Simulation summary

Within PET-OMAD-S (machine-learned potential), AgNCO (R3m) is found to have a volume of 15 Å³ per atom.
Within DFT-PBEsol, TiCuAl₂ (P4/mmm) is found to have a volume of 14 Å³ per atom.
NaNi₂SbO₆ (P312) was studied in r²SCAN+U, where its volume equals 13 Å³ per atom.
Li₂PtSb (F4̄3m) was studied in DFT-PBEsol, where its volume equals 15 Å³ per atom.
Within DFT-PBEsol, ordered Cs₀.₅Rb₀.₅Cl (P4/mmm) is found to have a volume of 38 Å³ per atom.
Within PW91, rock salt magnesium oxide is found to have a volume of 10 Å³ per atom. Experimentally, MgO (Fm-3m) has a volume of 9.33 Å³/atom (diffraction).
Within DFT-r2SCAN, RhSbTe (P213) is found to have a volume of 22 Å³ per atom.
Within DFT-PBEsol, ruthenium monosilicide (P6₃/mmc) is found to have a volume of 14 Å³ per atom.